ZnMnAl4Se8 [P-4], (100) surface, terminated by Se over Se (out of 3 Se) and ZnAl2, from the bulk band edges | r2SCAN+rVV10 | CBM depth below vacuum: 4.3 eV
Sn4GeTe4Se [R3m] | HSE06+SOC | 300 K conductivity-to-relaxation-time ratio (undoped): 0.070 ×10¹⁸ per Ω m s | 600 K conductivity-to-relaxation-time ratio (undoped): 0.84 ×10¹⁸ per Ω m s | 900 K conductivity-to-relaxation-time ratio (undoped): 2.7 ×10¹⁸ per Ω m s
GaAlTe3 [Cc] | r2SCAN+rVV10 | enthalpy of formation: -0.5 eV/atom
Ba2ZrWO6 [I4/mmm] | r2SCAN+U | mean atomic volume: 14 Å^3/atom
Au8Ag [I4/mmm] | GGA-PBEsol | mean atomic volume: 17 Å^3/atom
La2PdGe [Amm2] | r2SCAN meta-GGA | real permittivity ε′ at 633 nm: 1.2 | imaginary part of the dielectric function at 633 nm: 15
Y3RuIn3Ge2 [P-62m] | r2SCAN meta-GGA | per-atom electron population of the occupied In(5p) states: 2.1 | occupied In 5p band center relative to the Fermi level: -3.19 eV | per-atom electron population of the occupied Ge(4s) states: 1.3 | occupied Ge 4s band center relative to the Fermi level: -8.85 eV | per-atom electron population of the occupied Ge(4p) states: 3.1 | occupied Ge 4p band center relative to the Fermi level: -2.74 eV
Cu2InGaO4 [Pmma] | PET-OMat-S (machine-learned potential) | lowest Γ-point phonon frequency excluding acoustic modes (imaginary reported as negative): 40.80 cm⁻¹ | directionally averaged lattice thermal conductivity κ_L at room temperature: 9.247 W/(m·K) | lattice thermal conductivity (κ_xx + κ_yy + κ_zz)/3 at room temperature with one isotope per element: 9.303 W/(m·K)
cubic BSb | an independent-particle absorption spectrum (r2SCAN, shifted to G0W0's gap) (remark: by direct transitions alone, 2.15 eV above the indirect gap) | photon energy at α = 1 × 10⁴ cm⁻¹: 3.45 eV
UNBr [P4/nmm] | r2SCAN+rVV10 | bulk-to-shear modulus ratio: 1.31 | longitudinal speed of sound: 3.29 km s⁻¹ | transverse acoustic velocity: 2.02 km s⁻¹ | Debye velocity: 2.23 km s⁻¹ | Θ_D: 245 K | glass limit of κ_lat: 0.56 W/(m·K)
Cu3Sb [Pm-3m] | r2SCAN meta-GGA | K_0: 120 GPa
TlFeI3 [Pnma] | r2SCAN+U+rVV10 | K_0: 24 GPa
Ca2AlAsO6 [Fm-3m] | GGA-PBEsol | mean atomic volume: 10 Å^3/atom
BaCoSi [P4/nmm] | r2SCAN+rVV10 | NN Co–Si separation: 2.24 Å | NN Ba–Si separation: 3.30 Å
ordered HgS0.25Te0.75 [P3m1] | optB88-vdW | enthalpy of formation: -0.1 eV/atom
SrP2 [P21/c] | HSE06 hybrid DFT | theoretical E_g: 1.4 eV [expt.: band gap 1.3 eV (UV-vis spectroscopy)]
CsBaVS4 [Pnma] | r2SCAN and r2SCAN+rVV10 | ε_s: 10
Zr3Rh2PdZn3 [P-62m] | r2SCAN meta-GGA | C11: 204 GPa | C12: 128 GPa | C13: 127 GPa | C33: 169 GPa | C44: 61.1 GPa
CeIr2B2C [I4/mmm] | r2SCAN meta-GGA | EFG asymmetry parameter η at the B site: 0.00
Co8Ga [I4/mmm] | r2SCAN meta-GGA | σ_abs/V for a small spherical nanoparticle in water at λ = 400–700 nm: 16 μm²/μm³ | σ_abs/V for a small spherical nanoparticle in water at λ = 700–1350 nm: 3.8 μm²/μm³
C10H11NOS [P-1] | r2SCAN+rVV10 shifted to the HSE06 gap | refractive index n (λ → ∞): 1.77 | ion-clamped dielectric constant: 3.15 | index of refraction at 589 nm: 1.81 | long-wavelength birefringence: 0.304 | birefringence value (Δn) at λ = 589 nm: 0.336 | ν_d: 32
NaBi(SeO4)2 [C2/m] | HSE06 hybrid DFT | theoretical E_g: 4.6 eV
bcc Cr(110)/monoclinic As2Te3(001) interface | r2SCAN+rVV10 (remark: this method failed a lab check: work of separation) | work of separation (WoS): 2.39 J/m²
CsNb4Br11 [Pmma], substitutional Te on the Br site, Wyckoff position 4j (0.09, 0.5, 0.22) | r2SCAN+rVV10 with HSE06 band edges | luminescence band width at room temperature for capture of a hole by the defect with charge -1: 0.29 eV